compound & symmetry & theory & remark & computed E$_g$ [eV] & expt. \\
\hline
TlHgCl$_3$ & Pnma, #62 & DFT (PBE) & it relaxed far from the starting structure & 2.87 & band gap 2.74 eV (single crystal, 292 K, optical absorption edge) \\